Ytterbium has no positive atomic electron affinity: its atomic anion is unbound.

The atomic electron affinity of praseodymium is 0.11 eV.

Europium's atomic electron affinity is 0.12 eV.

In the gas phase, boron has an atomic electron affinity of 0.28 eV as a free atom.

The atomic electron affinity of thorium is 0.61 eV.

The atomic electron affinity of cerium is 0.60 eV.